First-principles data

When TiVCN [No. 166] is calculated with HSE03, the calculated band-gap energy is 0.00 eV.
When Co$_{2}$TaB$_{2}$ [No. 139] (biaxially strained by -2.25% in the (110) plane) is calculated with HSE06, the calculated band-gap energy is 0.00 eV.
When AgBaSF [No. 129] is calculated with HSE06, the calculated band-gap energy is 2.52 eV.
When TlLiSe$_{2}$ [No. 122] is calculated with HSE06, the calculated band-gap energy is 1.64 eV.
We ran HSE06 on ordered In$_{2}$Se$_{0.5}$S$_{2.5}$ [No. 59] and found that its calculated band-gap energy is 1.27 eV.
We ran HSE06 on MgSc2S4 [Fd-3m] and found that its calculated band-gap energy is 2.63 eV. Experimentally, it has a band gap of 3.0 eV (powder, 300 K, optical).
When fcc LaH$_{3}$ is calculated with GW (G₀W₀@HSE06), the calculated band-gap energy is 0.82 eV. Experiment gives it an optical gap of 1.87 eV.
We ran TM on NiCoTi$_{2}$Si$_{2}$ [No. 160] ((0001) in-plane biaxial strain of +3%, no out-of-plane cell relaxation) and found that its calculated band-gap energy is 0.00 eV.